Within DFT-PBEsol, ordered Sn₀.₅Si₀.₅O₂ (space group I4₁/a, #88) is found to have a Voigt–Reuss–Hill shear modulus of 73.99 GPa, a Hill Young's modulus E_H of 198.2 GPa, a C11 of 407.2 GPa, a C12 of 184.0 GPa and a C13 of 139.3 GPa.

Within r2SCAN+rVV10, AgCs₂LiPo₂ (space group P-4m2, #115) is found to have a bulk elastic modulus of 19 GPa.

Within DFT-r2SCAN, yttrium bismuth oxide (YBi₃O₆) (space group Pmn2₁, #31) is found to have a high-frequency dielectric constant ε_∞ of 5.31, a frequency of the softest optical mode at the Brillouin-zone center of -20 cm-1 and a maximum phonon frequency ω_max at Γ (with NAC) of 685 cm-1.

AcNi₂Sn₂ intermetallic (space group P2₁/m, #11) was studied in DFT-PBEsol (remark: metallic, and in good metals electrons carry most of the heat), where its mean sound velocity (Debye average) equals 2.00 km/s, its fastest elastic wave speed in any crystal direction equals 4.22 km/s, its slowest speed of sound in any crystal direction equals 1.22 km/s, its acoustic impedance Z (polycrystal) equals 36.1 MRayl and its Cahill–Watson–Pohl κ_L,min at T = 300 K equals 0.52 W m⁻¹ K⁻¹.

ScAlRh₂ intermetallic (space group P4/mmm, #123) was studied in DFT (LDA) (remark: doubtful: the cell and its end members may not have kept one structure), where its mixing energy relative to ScRh₃ and ScAl₃ in the Pm-3m structure equals -519.5 meV/atom.

As measured, PbS (Fm-3m) has a highest zone-centre phonon of 65 cm⁻¹ (at 300 K). B1 lead monosulfide was studied in DFT-PBEsol (remark: without LO-TO splitting), where its highest-frequency Γ mode without LO–TO splitting equals 74 cm-1.

Cd3STe2 (space group I-4m2) was studied in PET-MAD-S 1.6+D3(BJ) (machine-learned potential), where its formation energy from the elements equals -0.62 eV per atom.

Within r2SCAN+rVV10, Cl₅H₄K (space group I-42m, #121) is found to have a formation energy from the elements of -0.96 eV per atom.

CHfNTi (space group P4/mmm, #123) was studied in DFT-PBEsol, where its resistivity ρ at 300 K equals 14.7 uOhm cm.

Within DFT-r2SCAN, U2BeSi (space group Pmn21) is found to have a formation energy from the elements of -0.17 eV per atom.

Experimentally, KScMo2O8 (P-3m1) has a density of 3.22 g/cm³ (directly measured density). Within DFT-r2SCAN, potassium scandium double molybdate (space group P-3m1, #164) is found to have a mass density of 3.22 g/cm3, an energy relative to competing phases of -12 meV/atom and an E_coh per atom of 5.82 eV per atom.

A (110) slab of triiron aluminide (approximately 8 Å thick, with Li on the outermost Fe sites) was studied in DFT-PBEsol, where its calculated E_g equals 0.00 eV.